Calculated properties

[r2SCAN meta-GGA] Sn₂Se₃ (space group C2/c), lattice fixed to that of Pb₂Se₃ (remark: doubtful: it relaxed to a cell whose proportions differ from the given one's by over 8%): calculated Eg (direct) = 0.129 eV
[DSH] Zn₂SnCd₂Te₅ (space group Imm2): calculated Eg (direct) = 1.976 eV
[mTASK] C₉H₄ClN₃S₂ (space group P2₁/c): calculated Eg (direct) = 2.310 eV
[MS2] SrNa₂S₂ (space group P3̄m1), lattice fixed to that of Na₂BaS₂: calculated Eg (direct) = 3.126 eV
[DFT (PBEsol)] orthorhombic YLaO₃ (space group Pnma), biaxially strained by -1.2% in the (001) plane: calculated Eg (direct) = 4.411 eV
[HLE17] Bi₂BaO₆ (space group P3̄1m): calculated Eg (direct) = 1.909 eV; vs experiment: optical gap = 1.93 eV (diffuse reflectance)
[SCAN+rVV10] ordered PbSe₀.₅Te₀.₅ (space group I4₁/amd): calculated Eg (direct) = 0.564 eV; vs experiment: PbSe0.5Te0.5 (alloy, Fm-3m): band gap = 0.3 eV (300 K, optical gap)
[r2SCAN meta-GGA] KAsF₄ (space group C2), biaxially strained by -0.75% in the (001) plane: calculated Eg (direct) = 5.442 eV
[HSEsol+SOC] MgHgBeS3 (space group Imm2), -4.5% biaxial strain in the (001) plane: calculated Eg (direct) = 2.519 eV, strain energy = 22.24 meV per atom, mean in-plane stress σ∥ (positive = tensile) = -4.176 GPa
[sX-LDA] InSc₃Zn₂O₈ (space group R3̄m), lattice fixed to that of Zn₂Al₃InO₈: calculated Eg (direct) = 5.349 eV
[HSE06 hybrid DFT] Sn2H2Cl4 (space group P21/c), +1% biaxial strain in the (001) plane: calculated Eg (direct) = 4.366 eV
[HSE06+D3(BJ)] Zr₂I₄BrCl (space group Pm): calculated Eg (direct) = 1.050 eV
[HSEsol] SbIn₃Te₆ (space group P2₁/m): calculated Eg (direct) = 1.024 eV
[CAM-B3LYP] ZrZnCu₂S₄ (space group Pmn2₁): calculated Eg (direct) = 5.212 eV
[SCAN+rVV10] SiO₂ (space group I4₁/amd): calculated Eg (direct) = 6.393 eV; vs experiment: SiO2 (P42/mnm): optical gap = 8.75 eV (single crystal, 290 K, optical absorption threshold)
[DD-r2SCANH] OF₂ (space group I4₁/amd), P = 2 GPa: calculated Eg (direct) = 11.24 eV